DFT results

r2SCAN gives Rh2SrB2 (space group Fddd) a field gradient Vzz (Sr) of 5.43 ×10²¹ V/m², a field gradient's asymmetry (Sr) of 0.48, a quadrupole coupling size (Sr) of 40.0 MHz, a highest NQR line (Sr) of 6.55 MHz, a field gradient Vzz (Rh) of 9.55 ×10²¹ V/m² and a field gradient's asymmetry (Rh) of 0.24.
r2SCAN+U gives perovskite TiMnO3 a mean electron effective mass of 1.30 electron masses.
r2SCAN gives Bi2Ba4O9 (space group P-1) a formation energy of -2.15 eV per atom.
r2SCAN predicts that the (100) face of cubic CdO2 (space group Pa-3) has a surface ionization energy of 4.84 eV.
HSE06 predicts that Ba2O (space group R-3m) (without spin polarization) has a formation energy of -1.51 eV per atom.
r2SCAN predicts that kesterite ZnAg2SiSe4 has a powder d of 23.5 pm/V, a largest d with pump and harmonic polarised alike of 32.1 pm/V and a Miller ratio of 0.106 pm/V.
GFN1-xTB (tight binding) gives ordered AlP0.5As0.5 (space group R3m) an energy relative to the I-42d order of 5.068 meV/atom.
WC predicts that RbLiGeF6 (space group P312) has an onset of strong absorption (10 per μm) of 6.979 eV, a reflectance at 589 nm of 2.971 %, a refractive index at 589 nm of 1.417, an extinction coefficient at 589 nm of 0.000, a refractive index at 193 nm of 1.604 and an extinction coefficient at 193 nm of 0.006.
HSE06 + SOC gives electrons in B2 ZrRu (space group Pm-3m) a Seebeck coefficient at 600 K (doping 1e+18 per cm³) of 9 μV/K, a Seebeck coefficient at 600 K (doping 1e+19 per cm³) of 9 μV/K, a Seebeck coefficient at 600 K (doping 1e+20 per cm³) of 9 μV/K and a Seebeck coefficient at 600 K (doping 1e+21 per cm³) of 8 μV/K.
r2SCAN+rVV10 gives HfYCa2Sb4 (space group P2/m) an electrons per atom (filled shells, Y 4d) of 2.0, an electrons per atom (filled shells, Hf 5d) of 2.8, an electrons per atom (filled shells, Sb 5s) of 1.6, a band centre from the Fermi level (filled shells, Sb 5s) of -8.64 eV, an electrons per atom (filled shells, Sb 5p) of 4.2 and a band centre from the Fermi level (filled shells, Sb 5p) of -1.73 eV.
Experiment gives GaSe (P-6m2) a formation enthalpy of -159 kJ/mol (298 K). HSE06+D3 gives GaSe (space group P-6m2) a formation energy of -0.67 eV per atom.
r2SCAN gives Zr3C2 (space group C2/m) a bulk modulus of 162 GPa.
r2SCAN+D3(BJ) predicts that PtSnTe3S (space group P3m1) (-0.5% uniaxial strain along [11-20]) has a lowest optical phonon at the zone centre (negative if imaginary) of 27.19 cm⁻¹.
r2SCAN predicts that K3Rb2TeO6 (space group C2/m) has a states at the Fermi level per eV per atom of its element (Te 5s) of 0.00, a states at the Fermi level per eV per atom of its element (Te 5p) of 0.001 and a states at the Fermi level per eV per atom of its element (O 2p) of 1.56.
r2SCAN+rVV10 predicts that CuAl2(110) deposited on Nb2O5(100) has a shortest distance across of 1.77 Å and an interface dipole of -0.46 eV.
SevenNet-0 (machine-learned potential) gives In2Cu2Pd3 (space group R-3m) (+1% biaxial strain in (0001), no Poisson relaxation) an energy relative to the unstrained cell of 2.684 meV/atom and a mean in-plane stress, positive in tension of 2.570 GPa.
r2SCAN + SOC gives winstanleyite (TiTe3O8) a valence spin splitting of 0.00 meV, a valence spin splitting coefficient α of 0.00 eV Å, a conduction spin splitting of 0.00 meV and a conduction spin splitting coefficient α of 0.00 eV Å.
HSE06 gives an Ag interstitial defect in amorphous Si4N2O5 (averaged over sites) (remark: this method failed its lab check in oxides; a learned potential made the glass; HSE06 spreads holes too much in silica) an effective correlation energy U (charge 0) of 0.38 eV.
r2SCAN+rVV10 predicts that amorphous Zr-Ta-O (cation ratio Zr:Ta = 76:24) (remark: a learned potential made the glass) has a Cahill-Pohl minimum thermal conductivity at 300 K of 0.98 W/(m K), a Cahill-Pohl minimum thermal conductivity at high temperature of 1.1 W/(m K), a longitudinal speed of sound of 5.27 km/s and a transverse speed of sound of 2.74 km/s.
r2SCAN predicts that ordered CaIn0.8Al0.2 (space group P4/mmm) (same cell size and shape as Ca5Mg4Al) has a theoretical band gap of 0.00 eV.
r2SCAN gives SnPu3Na3S8 (space group R-3m) a states at Fermi level with spin-orbit coupling of 0.36 per eV per atom.
HSE06 gives Cr2InFeO8 (space group C2/m) a sizes of the largest moments within atomic spheres (Fe) of 3.96 μB and a sizes of the largest moments within atomic spheres (Cr) of 0.70 μB.
r2SCAN+rVV10 predicts that a CuZn(110) coating on MoB2(10−14) has a work of separation of 2.84 J/m², a work of adhesion (at most twice the metal's surface energy) of 2.84 J/m², a contact angle of 41 degrees and a spacing of 1.77 Å.
r2SCAN gives Co4Cu (space group R-3m) an elastic constant C13 of 99.93 GPa, an elastic constant C33 of 371.4 GPa, an elastic constant C44 of 76.27 GPa, a largest spin moment on one atom of 1.903 μB, a Poisson's ratio (Hill average) of 0.297 and a longitudinal speed of sound in a polycrystal of 5.993 km/s.
r2SCAN+rVV10 gives Cr2MnTe6 (space group C2/m) a nearest neighbours (Cr–Te) of 2.69 Å and a nearest neighbours (Mn–Te) of 2.69 Å.
rVV10 gives WVS3Se (space group P3m1) a volume of 18.9 Å³ per atom.
HSE06 + SOC gives Zn2Cu2Mg3P4 (space group P-3m1) a undoped Seebeck coefficient (a, 300 K) of 70 μV/K, a undoped Seebeck coefficient (a, 600 K) of 63 μV/K, a undoped Seebeck coefficient (a, 900 K) of 57 μV/K, a undoped Seebeck coefficient (c, 300 K) of -435 μV/K, a undoped Seebeck coefficient (c, 600 K) of -340 μV/K and a undoped Seebeck coefficient (c, 900 K) of -312 μV/K.
r2SCAN+rVV10 predicts that C14H12O4 (space group P-1) has an energy above hull of 194 meV/atom, a cohesive energy of 5.19 eV/atom and a density of 1.50 g/cm³.
r2SCAN gives In4RhNiBa2 (space group Amm2) a field gradient Vzz (Ni) of 2.77 ×10²¹ V/m², a field gradient's asymmetry (Ni) of 0.61, a quadrupole coupling size (Ni) of 10.9 MHz, a highest NQR line (Ni) of 5.76 MHz, a field gradient Vzz (Rh) of 7.19 ×10²¹ V/m² and a field gradient's asymmetry (Rh) of 0.10.
r2SCAN gives Ga6Fe6Hf (space group Immm) a theoretical band gap with spin-orbit coupling of 0.00 eV.
HSE06 gives a complex of a Sn-for-In substitution and a F interstitial defect in ZnGaInO4 (space group P2/m) (compositionally ordered alloy) (remark: Sn_In–F_i(+1) is lower with its parts further apart; the host may rearrange around Sn_In–F_i(+1); Sn_In–F_i(0) is lower with its parts further apart; Sn_In–F_i can rearrange into a lower defect) a transition level above valence band (+1/0) of 0.48 eV and a transition level below conduction band (+1/0) of 2.51 eV.
r2SCAN+U and PBEsol+U predicts that CoCaN (space group P4_2/mmc) has a strongest infrared line of 779 cm-1, a strongest infrared line's intensity of 678 km/mol, a total infrared intensity of 2178 km/mol and a highest polar longitudinal frequency of 824 cm-1.